DFT results

CaTiO3 [R-3] was studied in r2SCAN meta-GGA, where its average linear thermal expansion coefficient at 300 K equals 6.636 ×10⁻⁶ K⁻¹, its Grüneisen parameter at 300 K equals 1.140, its Cp(300 K) equals 95.65 J/(mol K) and its absolute entropy at 298.15 K equals 87.00 J/(mol K). When CaTiO3 (Pnma) is measured, the linear thermal expansion coefficient is 14.1 10⁻⁶/K (mean) and the standard entropy is 93.65 J/(mol K) (298.15 K, evaluated compilation). When CaTiO3 (orthorhombic perovskite, Pnma) is measured, the Grüneisen parameter is 1.7 (293 K). When CaTiO3 (perovskite, Pnma) is measured, the heat capacity is 97.709 J/(mol K) (298 K).
NaCl-type strontium selenide (SrSe) was studied in PET-OMAD-S (machine-learned potential), where its average linear thermal expansion coefficient at 300 K equals 18.06 ×10⁻⁶ K⁻¹, its Grüneisen parameter at 300 K equals 1.673, its Cp(300 K) equals 49.86 J/(mol K) and its absolute entropy at 298.15 K equals 82.18 J/(mol K).
wulfenite (lead(II) molybdate) (PbMoO4) was studied in DFT (PBEsol), where its average linear thermal expansion coefficient at 300 K equals 15.78 ×10⁻⁶ K⁻¹, its Grüneisen parameter at 300 K equals 1.576, its Cp(300 K) equals 120.72 J/(mol K) and its absolute entropy at 298.15 K equals 159.54 J/(mol K). Measurements on it find a linear thermal expansion coefficient of 18.7 10⁻⁶/K (powder, 298 to 1173 K, high-temperature X-ray diffraction), a Grüneisen parameter of 1.393 (298 K, Hill average from single-crystal elastic constants, ultrasonic pulse), a heat capacity of 119.7 J/(mol K) (298.15 K) and a standard entropy of 39.7 cal/(mol K) (298 K).
Mo3AsP2 [R32] was studied in r2SCAN meta-GGA, where its average linear thermal expansion coefficient at 300 K equals 5.796 ×10⁻⁶ K⁻¹, its Grüneisen parameter at 300 K equals 1.526, its Cp(300 K) equals 132.96 J/(mol K) and its absolute entropy at 298.15 K equals 137.34 J/(mol K).
Zr₂Si₂SeS [P4mm] was studied in DFT (PBEsol), where its average linear thermal expansion coefficient at 300 K equals 8.057 ×10⁻⁶ K⁻¹, its Grüneisen parameter at 300 K equals 1.343, its Cp(300 K) equals 134.82 J/(mol K) and its absolute entropy at 298.15 K equals 149.16 J/(mol K).
Within r2SCAN meta-GGA, V₂BiScO₈ [I4̄m2] is found to have an average linear thermal expansion coefficient at 300 K of 6.046 ×10⁻⁶ K⁻¹, an in-plane (⊥ c) coefficient of linear thermal expansion at 300 K of 2.554 ×10⁻⁶ K⁻¹, a linear thermal expansion coefficient parallel to the c axis at 300 K of 13.03 ×10⁻⁶ K⁻¹, a Grüneisen parameter at 300 K of 1.039, a Cp(300 K) of 227.4 J/(mol K) and an absolute entropy at 298.15 K of 253.1 J/(mol K).
Within r2SCAN meta-GGA, Os₇Re [P6̄m2] is found to have an average linear thermal expansion coefficient at 300 K of 4.779 ×10⁻⁶ K⁻¹, a Grüneisen parameter at 300 K of 2.195, a Cp(300 K) of 193.84 J/(mol K) and an absolute entropy at 298.15 K of 257.76 J/(mol K).
A15 V3Pd [Pm-3n] was studied in DFT (PBEsol), where its average linear thermal expansion coefficient at 300 K equals 7.437 ×10⁻⁶ K⁻¹, its Grüneisen parameter at 300 K equals 1.618, its Cp(300 K) equals 97.16 J/(mol K) and its absolute entropy at 298.15 K equals 117.28 J/(mol K).
Within PET-OMAD-S (machine-learned potential), RuGe [Pm3̄m] is found to have an average linear thermal expansion coefficient at 300 K of 10.87 ×10⁻⁶ K⁻¹, a Grüneisen parameter at 300 K of 2.447, a Cp(300 K) of 48.14 J/(mol K) and an absolute entropy at 298.15 K of 63.66 J/(mol K).
Within PET-OMAD-S (machine-learned potential), PtAgMg₂Sb₂ [P4̄m2] is found to have an average linear thermal expansion coefficient at 300 K of 12.00 ×10⁻⁶ K⁻¹, a Grüneisen parameter at 300 K of 1.409, a Cp(300 K) of 145.20 J/(mol K) and an absolute entropy at 298.15 K of 225.90 J/(mol K).
AlScBi₂O₆ [R3] was studied in r2SCAN meta-GGA, where its average linear thermal expansion coefficient at 300 K equals 6.404 ×10⁻⁶ K⁻¹, its Grüneisen parameter at 300 K equals 0.817, its Cp(300 K) equals 197.8 J/(mol K) and its absolute entropy at 298.15 K equals 214.8 J/(mol K).
V₃TiC₄ [Pm3̄m] was studied in DFT (PBEsol), where its average linear thermal expansion coefficient at 300 K equals 6.368 ×10⁻⁶ K⁻¹, its Grüneisen parameter at 300 K equals 1.853, its Cp(300 K) equals 140.88 J/(mol K) and its absolute entropy at 298.15 K equals 108.24 J/(mol K).
Within r2SCAN meta-GGA, PtTiSi [F4̄3m] is found to have an average linear thermal expansion coefficient at 300 K of 6.276 ×10⁻⁶ K⁻¹, a Grüneisen parameter at 300 K of 1.557, a Cp(300 K) of 67.08 J/(mol K) and an absolute entropy at 298.15 K of 77.79 J/(mol K).
Within DFT (PBEsol), AuPt₃Mg₄Sb₄ [P4̄3m] is found to have an average linear thermal expansion coefficient at 300 K of 11.78 ×10⁻⁶ K⁻¹, a Grüneisen parameter at 300 K of 1.776, a Cp(300 K) of 292.6 J/(mol K) and an absolute entropy at 298.15 K of 441.7 J/(mol K).
Within r2SCAN meta-GGA, LaY3P4 [Pm-3m] is found to have an average linear thermal expansion coefficient at 300 K of 9.177 ×10⁻⁶ K⁻¹, a Grüneisen parameter at 300 K of 1.491, a Cp(300 K) of 186.64 J/(mol K) and an absolute entropy at 298.15 K of 237.28 J/(mol K).
Within DFT (PBEsol), Ir₂AlSc [P4/mmm] is found to have an average linear thermal expansion coefficient at 300 K of 7.917 ×10⁻⁶ K⁻¹, a Grüneisen parameter at 300 K of 1.961, a Cp(300 K) of 92.40 J/(mol K) and an absolute entropy at 298.15 K of 115.52 J/(mol K).
Within PET-OMAD-S (machine-learned potential), magnesium chromate (MgCrO4) [Cmcm] is found to have an average linear thermal expansion coefficient at 300 K of 12.76 ×10⁻⁶ K⁻¹, a Grüneisen parameter at 300 K of 0.946, a Cp(300 K) of 108.30 J/(mol K) and an absolute entropy at 298.15 K of 105.78 J/(mol K).
Within DFT-LDA, half-Heusler AlLiGe is found to have an average linear thermal expansion coefficient at 300 K of 13.01 ×10⁻⁶ K⁻¹, a Grüneisen parameter at 300 K of 1.188, a Cp(300 K) of 66.15 J/(mol K) and an absolute entropy at 298.15 K of 72.12 J/(mol K).
silver gallium telluride (AgGaTe2) [I4̄2d] was studied in PET-OMAD-S (machine-learned potential), where its average linear thermal expansion coefficient at 300 K equals 8.902 ×10⁻⁶ K⁻¹, its Grüneisen parameter at 300 K equals 0.918, its Cp(300 K) equals 97.32 J/(mol K) and its absolute entropy at 298.15 K equals 177.92 J/(mol K). In experiments on it, the linear thermal expansion coefficient is 4.2 10⁻⁶/K and the standard entropy is 186.8 J/(mol K) (298 K, EMF).
iridium trifluoride (IrF3) [R3̄c] was studied in r2SCAN meta-GGA, where its average linear thermal expansion coefficient at 300 K equals 10.46 ×10⁻⁶ K⁻¹, its Grüneisen parameter at 300 K equals 0.781, its Cp(300 K) equals 80.00 J/(mol K) and its absolute entropy at 298.15 K equals 87.08 J/(mol K).
B2 iron monosilicide (FeSi) was studied in r2SCAN meta-GGA, where its average linear thermal expansion coefficient at 300 K equals 8.654 ×10⁻⁶ K⁻¹, its Grüneisen parameter at 300 K equals 2.053, its Cp(300 K) equals 42.18 J/(mol K) and its absolute entropy at 298.15 K equals 36.64 J/(mol K). When FeSi (P213) is measured, the linear thermal expansion coefficient is 13 10⁻⁶/K (298 K), the heat capacity is 11.6 cal/(mol K) (293 K) and the standard entropy is 11 cal/(mol K) (298 K).
Within DFT (PBEsol), OsZr [R3̄m] is found to have an average linear thermal expansion coefficient at 300 K of 5.647 ×10⁻⁶ K⁻¹, a Grüneisen parameter at 300 K of 1.676, a Cp(300 K) of 47.82 J/(mol K) and an absolute entropy at 298.15 K of 65.48 J/(mol K).
Within DFT (PBEsol), AlB2-type ScB2 [P6/mmm] is found to have an average linear thermal expansion coefficient at 300 K of 5.611 ×10⁻⁶ K⁻¹, an in-plane (⊥ c) coefficient of linear thermal expansion at 300 K of 4.425 ×10⁻⁶ K⁻¹, a linear thermal expansion coefficient parallel to the c axis at 300 K of 7.985 ×10⁻⁶ K⁻¹, a Grüneisen parameter at 300 K of 1.229, a Cp(300 K) of 48.75 J/(mol K) and an absolute entropy at 298.15 K of 33.06 J/(mol K). In the lab, it shows a linear thermal expansion coefficient of 7.1 10⁻⁶/K (293 to 873 K, average over directions) and a linear thermal expansion coefficient of 4.9 10⁻⁶/K (along c, 303 to 1373 K).
lonsdaleite (carbon) (C) was studied in PET-OMAD-S (machine-learned potential), where its average linear thermal expansion coefficient at 300 K equals 1.018 ×10⁻⁶ K⁻¹, its Grüneisen parameter at 300 K equals 0.667, its Cp(300 K) equals 6.665 J/(mol K) and its absolute entropy at 298.15 K equals 2.572 J/(mol K). Experimentally, C (diamond, Fd-3m) has a linear thermal expansion coefficient of 1.05 10⁻⁶/K (300 K) and a Grüneisen parameter of 1.1 (derived from expansion, compressibility and heat capacity). Experimentally, C (graphite, P63/mmc) has a standard entropy of 5.74 J/(mol K) (298.15 K, evaluated compilation). Experimentally, C (phase not stated) has a heat capacity of 8.53 J/(mol K).